Compound, Symmetry, System, Functional, Remark, Result, experiment
LiN₇P₄, "C2/c, No. 15", -, DFT-r2SCAN, -, non-SOC r2SCAN band gap 4.34 eV, -
HfN₂Zr, "R3̄m, No. 166", -, isotropic Eliashberg theory in r2SCAN, -, Tc (isotropic Migdal–Eliashberg) 12.6 K, -
KTlCdBr6, P312, -, r2SCAN+rVV10, -, V/N 34 Å^3/atom, -
Ag₂GaRh, "P4/mmm, No. 123", -, DFT-r2SCAN, -, average imaginary part of the interband relative permittivity (800–2500 nm) 33, -
Ca2PdPt3Al4, P-4m2, -, DFT-r2SCAN, -, total DOS at the Fermi energy calculated with SOC 0.41 per eV per atom, -
CoMn2O6, Cmce, -, r2SCAN+U+rVV10, -, computed direct band gap 1.75 eV, -
Ga₇Sr₂Zn, "P4̄m2, No. 115", -, DFT-r2SCAN, -, absorption cross section per unit volume of a small sphere in water from 400 to 700 nm 10 μm²/μm³; absorption cross section per unit volume of a small sphere in water from 700 to 1350 nm 5.5 μm²/μm³, -
InO₈V₂Y, "I4̄m2, No. 119", -, DFT-r2SCAN, -, clamped-ion dielectric permittivity ε(∞) 4.25; phonon contribution to the static permittivity 9.83; RI 2.06; birefringence 0.161; below-gap reflectance 0.120; electronic polarisability 19.0 Å³ per formula unit, -
Ca8Co, Fm-3m, -1.5% uniaxial strain along [110], HSE12s, doubtful, DOS near EF (about ±0.2 eV) 0.618 states/eV per atom, -
Ge₄N₄OS, "Cm, No. 8", -, optB88-vdW, -, hole effective mass (harmonic mean over directions) 2.078 m₀, -
La(SeO3)F, P-1, -, DFT-r2SCAN, -, O 2p orbital occupancy per atom 4.8; centroid of the occupied O 2p PDOS (E_VBM = 0) -2.26 eV; F 2p orbital occupancy per atom 5.5; centroid of the occupied F 2p PDOS (E_VBM = 0) -3.10 eV, -
AuC₂SV₄, "P6̄m2, No. 187", -, DFT-r2SCAN, -, net magnetization 0.0 μ_B/atom, -
AlO₂V, "R3̄m, No. 166", -, DFT-r2SCAN, "doubtful: the cells may be in different spin or electronic states, so their differences needn't come from the stated change", formation energy -2.1 eV/atom, -
AsBGaP, "R3m, No. 160", "point defect Si_Ga, -1.2% biaxial strain in the (0001) plane (indexed on the ordered cell), 1 in 7", DFT-HSE06, doubtful: it includes the strain energy of another functional's geometry, substitution energy 1.2 eV, -
C15 NdPt₂, -, -, DFT-HSE06, -, V/N 19 Å^3/atom, volume = 18.98 Å³/atom (diffraction)
strontium metagermanate, "C2/c, No. 15", T = 300 K, DFT-r2SCAN, -, κph ∥ a 1.9 W m-1 K-1; κL along b 1.6 W m-1 K-1; lattice thermal conductivity along the c axis 2.6 W m-1 K-1, -
Pnma Co2Si(101) on Ia-3 Tm2O3(110), -, -, r2SCAN+rVV10, this method failed a lab check: work of separation, ideal work of separation 1.87 J m⁻², -
Ca₂Pd₂Zn, "Immm, No. 71", -, DFT-r2SCAN, -, electron-phonon mass enhancement parameter λ 0.223; mean free path le of conduction electrons at 300 K 15.48 nm, -
Rh(001) on top of Mg-ended cubic perovskite-type KMgF₃(001), -, -, r2SCAN+rVV10, this method failed a lab check: a work of adhesion's change between two substrates, ideal work of separation 0.65 J m⁻²; metal–substrate work of adhesion Wa (not exceeding 2σ_metal) 0.65 J m⁻²; Young's contact angle 142 degrees, -
Sc₂Zr, "Cmcm, No. 63", -, DFT-r2SCAN, -, Re εr at 633 nm wavelength -1.1; dielectric loss factor ε″ at 633 nm wavelength 24, -
Rh₃Sc₂Sn, "P3̄m1, No. 164", -, DFT-r2SCAN, -, net magnetization 0.1 μ_B/atom, -
MgZn2Hg2S3Se2, C2, -, DFT-PBEsol, -, effective mass of electrons 0.09 m₀, -
CdI₄Mg, "P2/m, No. 10", "2D sheet, layer number N = 1", HSE06+D3, -, cleavage energy 0.1 J m⁻², -
NbTiZn, "Fmm2, No. 42", -, DFT-r2SCAN, -, Ti 3d PDOS at EF (states/eV/Ti atom) 0.65; Nb 4d PDOS at EF (states/eV/Nb atom) 0.61; Zn 3d PDOS at EF (states/eV/Zn atom) 0.010, -